IrPb (Cmcm) was studied in LDA, where its volume equals 20.4 A^3/atom. In experiments on IrPb (P63/mmc), the volume is 19.21 Å³/atom (diffraction).

ZrPt6Cu5 (Cmmm) was studied in r²SCAN, where its ħω_p (intraband, unscreened) equals 5.26 eV, its smallest principal value of unscreened ħω_p equals 4.75 eV, its plasmonic FOM (−Re ε/Im ε) at 633 nm equals 0.14, its absorptance averaged over the solar spectrum in the opaque limit equals 37 %, its daylight transmission at 10 nm thickness equals 21 % and its spectral width of the indefinite-permittivity range equals 0.00 eV.